Computed values

Formula & Space group & Case & Theory & Remark & Average volume per atom [Å3/atom] & measured \\
\hline
Cu3HfSe4 & P-43m & - & DFT (r2SCAN) & - & 23 & - \\
rock-salt scandium nitride & - & - & DFT (r2SCAN) & - & 11 & volume = 11.39 Å³/atom (diffraction) \\
TiTaN & P3m1 & - & DFT (r2SCAN) & - & 13 & - \\
orthorhombic Al2 Ba5 S8 & No. 64 & - & r2SCAN+rVV10 & - & 27 & - \\
monoclinic Ag1 Al5 Ir1 Y1 & No. 12 & -1% uniaxial strain along [010] & hybrid DFT (HSE06) & - & 18 & - \\
orthorhombic Br1 I2 Li1 Na2 & No. 36 & - & r2SCAN+rVV10 & - & 30 & - \\
Ba3BiP & P21/c & - & r2SCAN+rVV10 & - & 40 & - \\
monoclinic In7 La24 O48 Sb1 & No. 8 & - & HSEsol & - & 16 & - \\
tetragonal La1 O1 Sc1 Te2 & No. 129 & - & hybrid DFT (HSE06) & - & 26 & - \\
Cd2SnSiN4 & I-4 & - & PET-OMAD-S (machine-learned potential) & - & 14 & - \\
Ti2Ni3In2 & R-3m & - & DFT (r2SCAN) & - & 16 & - \\
Li3AgBr4 & Pmn21 & - & r2SCAN+rVV10 & - & 26 & - \\
monoclinic barium aluminate & No. 5 & -1.2% uniaxial strain along [001] & DFT (r2SCAN) & doubtful & 15 & unstrained BaAl2O4 (P6322): volume = 14.82 Å³/atom (diffraction) \\
zircon gadolinium vanadate & - & - & r2SCAN0 & - & 14 & volume = 13.86 Å³/atom (293 K, diffraction) \\
orthorhombic Ag5 Sn1 Y6 & No. 71 & - & DFT (r2SCAN) & - & 24 & - \\
trigonal Ga3 S1 Se2 & No. 156 & - & PET-OMAD-S+D3(BJ) (machine-learned potential) & - & 22 & - \\
tetragonal Co4 Cu2 Ni5 Pt1 & No. 139 & - & PET-OMat-S (machine-learned potential) & - & 11 & - \\
cubic Nb1 Pt1 Ti2 & No. 225 & - & AM05 & - & 16 & - \\
monoclinic N1 S1 Sc4 Se2 & No. 10 & - & DFT (r2SCAN) & - & 17 & - \\
hexagonal Mo2 Nb1 Se4 Te2 & No. 187 & +1.6% uniaxial strain along [11-20] & r2SCAN+D3(BJ) & - & 23 & - \\
rhombohedral Ca1 Mg4 S5 & No. 160 & - & HSE06+D3 & - & 18 & - \\
monoclinic C3 Ga1 N1 Si3 & No. 6 & - & DFT (LDA) & - & 10 & - \\
TiCu2Al & Fm-3m & -1.5% uniaxial strain along [110] & HISS & - & 13 & unstrained TiCu2Al (Fm-3m): volume = 13.66 Å³/atom (diffraction) \\
SrLa2Se4 & I-42d & - & r2SCAN+rVV10 & - & 27 & - \\